First-principles data

Gd₃Sn₇ (space group Cmmm, no. 65), (1 1 0)-oriented surface, terminated by half a plane of Sn, with Sn and Gd beneath by DFT (r2SCAN) => average surface stress (fxx + fyy)/2 (positive in tension) 1.0 N/m
FeNb₃S₆ (space group P6₃22, no. 182) by DFT (r2SCAN) => net spin moment 0.00 μB per atom
Y₂Zn₁₅Ga₂ (space group R3̄m, no. 166) by DFT (r2SCAN) => volume 15.7 Å³ per atom
C₇H₆N₆O₆ (space group P1̄, no. 2) by r2SCAN+rVV10 shifted to the HSE06 gap => n(589 nm) at 41° from the b axis 1.64, refractive index n at 45° from [100] (λ = 589 nm) 2.15, principal refractive index at 589 nm (axis inclined 24° to c) 2.65
Pb₂HgO₂IBr (space group Cm, no. 8) by r2SCAN+rVV10 => energy above the convex hull 4 meV/atom, cohesive energy Ec 3.20 eV atom⁻¹, density ρ 8.30 g/cm3, formation enthalpy with spin-orbit coupling -0.895 eV atom⁻¹
rutile tin(IV) oxide, ε_[100] = -1.2%, uniaxial by PET-OMat-S+D3(BJ) (machine-learned potential) => volume 12.4 Å³ per atom [experiment: unstrained SnO2 (P42/mnm): volume 11.91 Å³/atom (diffraction)]
WPd₂Pt (space group I4/mmm, no. 139) by MACE-MPA-0 (machine-learned potential) => volume 15.3 Å³ per atom
CaPtSn₃ (space group I4mm, no. 107) by DFT (r2SCAN) => principal component of the electric field gradient at the calcium site 0.98 ×10²¹ V/m², asymmetry parameter of the electric field gradient at Ca 0.00, Ca quadrupolar coupling constant CQ (absolute value) 0.970 MHz, highest Ca NQR frequency 0.208 MHz
FrRb₂Br₃ (space group P3̄m1, no. 164), neutral vacancy on the Fr sublattice, supercell size: 24 atoms by DFT (r2SCAN) => net μ_spin per cell 1 Bohr magnetons, maximum atom-resolved spin moment 0.119 Bohr magnetons
LaNiZn₂Ga (space group P4/mmm, no. 123) by DFT (r2SCAN) => volume 19.2 Å³ per atom
LaNb2Ru3 (space group P4/mmm), +2.4% biaxial strain in the (100) plane, other dimensions held by DFT-PBEsol => lowest optical phonon frequency at Γ (imaginary shown as negative) 53.43 cm-1
Sm₈CoGa₃ (space group P6₃mc, no. 186) by DFT (r2SCAN) => dNN(Sm–Co) 2.72 Å, dNN(Sm–Ga) 2.99 Å